First-principles data

* In<sub>5</sub>Ga<sub>2</sub>P<sub>5</sub>As<sub>2</sub> (space group R3m), pressure: 1 GPa: HSE06 (remark: without LO-TO splitting) ω<sub>max</sub>(Γ) 377 1/cm
* BaSe (space group P6<sub>3</sub>/mmc): r²SCAN (remark: without LO-TO splitting) ω<sub>max</sub>(Γ) 153 1/cm [expt.: BaSe (Fm-3m): highest zone-centre phonon 100 cm⁻¹ (infrared reflection TO mode)]
* C54 TiGe<sub>2</sub> (space group Fddd), (001) biaxial strain, ε = +1%: r²SCAN (remark: without LO-TO splitting) ω<sub>max</sub>(Γ) 311 1/cm
* Pt<sub>4</sub>Al<sub>5</sub>Ge (space group Cmmm): PET-OMAD-S (machine-learned potential) (remark: without LO-TO splitting) ω<sub>max</sub>(Γ) 403 1/cm
* Ag<sub>3</sub>TaSSe<sub>3</sub> (space group R3m): r2SCAN+D3(BJ)-ATM (remark: without LO-TO splitting) ω<sub>max</sub>(Γ) 382 1/cm
* Li2HgI4 (space group I-42m), at 0.5 GPa: r²SCAN (remark: without LO-TO splitting) ω<sub>max</sub>(Γ) 303 1/cm
* rock-salt MgS (space group Fm-3m): vdW-DF-cx (remark: without LO-TO splitting) ω<sub>max</sub>(Γ) 240 1/cm [expt.: highest zone-centre phonon 240 cm⁻¹ (infrared spectroscopy)]
* olivine-type Mg<sub>2</sub>SnS<sub>4</sub>: r²SCAN (remark: without LO-TO splitting) ω<sub>max</sub>(Γ) 398 1/cm [expt.: highest zone-centre phonon 400 cm⁻¹ (Raman)]
* AgSc<sub>5</sub>Se<sub>8</sub> (space group F-43m): r2SCAN+rVV10 (remark: without LO-TO splitting) ω<sub>max</sub>(Γ) 303 1/cm
* ZrTi<sub>2</sub>N (space group Cmmm): PET-OMAD-S (machine-learned potential) (remark: without LO-TO splitting) ω<sub>max</sub>(Γ) 602 1/cm
* CsKSe (space group P42/mmc), on the lattice of CsKS: MACE-MPA-0 (machine-learned potential) (remark: without LO-TO splitting) ω<sub>max</sub>(Γ) 124 1/cm
* orthorhombic perovskite YInO<sub>3</sub>, (010) biaxial strain, ε = +1.6%: PBEsol (remark: without LO-TO splitting) ω<sub>max</sub>(Γ) 582 1/cm [expt.: unstrained YInO3 (P63cm): highest zone-centre phonon 611 cm⁻¹ (powder, 295 K, Raman)]
* InCu<sub>2</sub>Sn<sub>4</sub> (space group R-3m): PET-OMat-S (machine-learned potential) (remark: without LO-TO splitting) ω<sub>max</sub>(Γ) 140 1/cm
* tetragonal Sr<sub>2</sub>MgWO<sub>6</sub>: r²SCAN (remark: without LO-TO splitting) ω<sub>max</sub>(Γ) 853 1/cm [expt.: highest zone-centre phonon 857 cm⁻¹ (powder, Raman)]
* ordered Zr<sub>0.5</sub>Hf<sub>0.5</sub>Se<sub>2</sub> (space group C2/m): rVV10 (remark: without LO-TO splitting) ω<sub>max</sub>(Γ) 225 1/cm
* PtInF<sub>6</sub> (space group P-1): r²SCAN (remark: without LO-TO splitting) ω<sub>max</sub>(Γ) 596 1/cm
* Sr<sub>2</sub>NiZnN (space group P4/mmm): HSE06 (remark: without LO-TO splitting) ω<sub>max</sub>(Γ) 635 1/cm
* SrPd<sub>2</sub>O<sub>6</sub> (space group P-31m): PBEsol (remark: doubtful: two programs disagree under PBEsol; without LO-TO splitting) ω<sub>max</sub>(Γ) 611 1/cm
* pyrochlore Tb<sub>2</sub>Sn<sub>2</sub>O<sub>7</sub>: r²SCAN (remark: without LO-TO splitting) ω<sub>max</sub>(Γ) 744 1/cm
* BaCaCdAs<sub>2</sub> (space group Cmc2<sub>1</sub>): PET-MAD-S 1.6 (machine-learned potential) (remark: without LO-TO splitting) ω<sub>max</sub>(Γ) 237 1/cm
* BaCaLaBiO<sub>6</sub> (space group P4<sub>2</sub>/nnm): r²SCAN (remark: has imaginary modes; without LO-TO splitting) ω<sub>max</sub>(Γ) 640 1/cm
* Al<sub>6</sub>As<sub>5</sub>Sb (space group P-4m2): PET-OMat-S (machine-learned potential) (remark: without LO-TO splitting) ω<sub>max</sub>(Γ) 377 1/cm
* Ni<sub>2</sub>PtAg<sub>3</sub>Bi<sub>6</sub> (space group R-3), (0001) biaxial strain, ε = +1%: PET-OMAD-S (machine-learned potential) (remark: without LO-TO splitting) ω<sub>max</sub>(Γ) 178 1/cm
* SrCo<sub>2</sub>V<sub>2</sub>O<sub>8</sub> (space group I4<sub>1</sub>cd): r2SCAN+U (remark: without LO-TO splitting) ω<sub>max</sub>(Γ) 927 1/cm
* Al<sub>6</sub>N<sub>3</sub>PAs<sub>2</sub> (space group P3m1): PET-OMAD-S (machine-learned potential) (remark: without LO-TO splitting) ω<sub>max</sub>(Γ) 731 1/cm
* HfTaSe<sub>4</sub> (space group P-3m1): rVV10 (remark: without LO-TO splitting) ω<sub>max</sub>(Γ) 237 1/cm
* K<sub>2</sub>PtS<sub>2</sub> (space group Immm), (010) biaxial strain, ε = +1%: PBEsol (remark: without LO-TO splitting) ω<sub>max</sub>(Γ) 349 1/cm
* AlVAsO6 (space group P42nm): r2SCAN+U (remark: without LO-TO splitting) ω<sub>max</sub>(Γ) 839 1/cm
* YAgO2 (space group R-3m): r2SCANh (remark: without LO-TO splitting) ω<sub>max</sub>(Γ) 616 1/cm
* ZnS (space group P6<sub>3</sub>mc), ε<sub>biax</sub> = +3% in the (0001) plane, all other strains zero: PBEsol (remark: without LO-TO splitting) ω<sub>max</sub>(Γ) 321 1/cm [expt.: unstrained ZnS (F-43m): highest zone-centre phonon 277.5 cm⁻¹ (16 K, Raman scattering)]
* Mg<sub>5</sub>NiO<sub>6</sub> (space group C2/m): r²SCAN (remark: without LO-TO splitting) ω<sub>max</sub>(Γ) 577 1/cm
* Sr<sub>2</sub>Se<sub>3</sub> (space group I4<sub>1</sub>md), pressure: 3 GPa: r²SCAN (remark: without LO-TO splitting) ω<sub>max</sub>(Γ) 259 1/cm